Simulation summary

compound & symmetry & system & theory & remark & result & experimental value \\
\hline
(110) silicon surface & C2/m, #12 & 10.2 Å film with H-terminated surfaces & r2SCAN meta-GGA & - & E$_{vac}$ − E$_{VBM}$ 5.02 eV & - \\
Hf$_3$Mo$_2$Ir$_3$ & P6$_3$/mcm, #193 & - & DFT (PBE) & - & ρ 15.29 g/cm^3; cohesive energy E$_c$ 7.32 eV/atom; N(E$_F$) 0.62 per eV per atom & - \\
zinc-blende CdS & F-43m & -1.2% biaxial strain in the (001) plane & PET-OMAD-S (machine-learned potential) & - & V/N 24.6 A^3/atom & unstrained CdS (F-43m): volume 24.81 Å³/atom (diffraction) \\
ordered Hg$_{0.5}$Cd$_{0.5}$Te & Pbam, #55 & - & r2SCAN+rVV10 & - & incompressibility 28 GPa & - \\
B2 lead telluride & - & - & r2SCAN+rVV10, for the best-conducting or the mean polarisation & above a zero of ε1 at 0.99 eV that is too damped to count & ħω_p of the lowest plasmon (most conductive polarisation or polarisation average) 15.10 eV & - \\
SrSn$_2$ & R$\bar{3}$m, #166 & - & r2SCAN meta-GGA & - & ρ 5.20 g/cm^3; energy relative to the most stable decomposition products -42 meV/atom; cohesive energy E$_c$ 3.37 eV/atom; N(E$_F$) 0.13 per eV per atom & - \\
K$_3$TaSe$_6$ & C2, #5 & ISPIN = 1 & r2SCAN meta-GGA & - & ρ 3.92 g/cm^3; cohesive energy E$_c$ 3.60 eV/atom & - \\
YRu2Si2 & I4/mmm & - & r2SCAN meta-GGA & - & formation enthalpy -0.97 eV/atom & - \\